Calculated properties

* YbI2 in P-3m1, trigonal: r²SCAN+rVV10 cell volume per atom 39.1 Å^3/atom
* Cu2ZnGeSeS3 in Cm, monoclinic: r²SCAN+rVV10 cell volume per atom 19.0 Å^3/atom
* L12 TiIr3 in Pm-3m: DFT-r2SCAN cell volume per atom 14.3 Å^3/atom [experiment: volume 14.36 Å³/atom (diffraction)]
* SrZn5 in P6/mmm, hexagonal: r²SCAN+rVV10+SOC cell volume per atom 17.9 Å^3/atom [experiment: SrZn5 (Pnma): volume 19.59 Å³/atom (diffraction)]
* Zn5S2Te3 in I-4m2, tetragonal: DFT (LDA) cell volume per atom 23.5 Å^3/atom
* FeCoPd2 in P3m1, trigonal: EAM (force field) cell volume per atom 13.2 Å^3/atom
* Rb2AgF5 in P4/mmm, tetragonal, ε_[100] = -0.5%, uniaxial: DFT-r2SCAN cell volume per atom 19.4 Å^3/atom
* K2CaPbBr6 in Fm-3m, cubic: DFT-PBEsol cell volume per atom 37.9 Å^3/atom
* C13H4BF10NO2S in P-1: r²SCAN+rVV10 cell volume per atom 11.0 Å^3/atom
* HfMn2Pt9 in P4/mmm, tetragonal: DFT-r2SCAN cell volume per atom 15.3 Å^3/atom
* Sr3IBr5 in Cmmm, orthorhombic: r²SCAN+rVV10 cell volume per atom 39.9 Å^3/atom
* MgZrCo in Cmcm, orthorhombic, at 3 gigapascals: DFT-HSE06 cell volume per atom 17.6 Å^3/atom
* AgCuHgSnTe4 in I-4, tetragonal: r²SCAN+rVV10 cell volume per atom 31.4 Å^3/atom
* Nb12Sn3As in Pmmm, orthorhombic: DFT-r2SCAN cell volume per atom 18.2 Å^3/atom
* BaMg2LaFe in P4/mmm, tetragonal, Pmmm-type ordering: PET-OMat-S (machine-learned potential) cell volume per atom 28.8 Å^3/atom
* CuAsS in P-3m1, -1.6% biaxial strain in the (10-10) plane: MACE-MPA-0 (machine-learned potential) cell volume per atom 19.6 Å^3/atom [experiment: unstrained CuAsS (Pnma): volume 19.35 Å³/atom (298 K, diffraction)]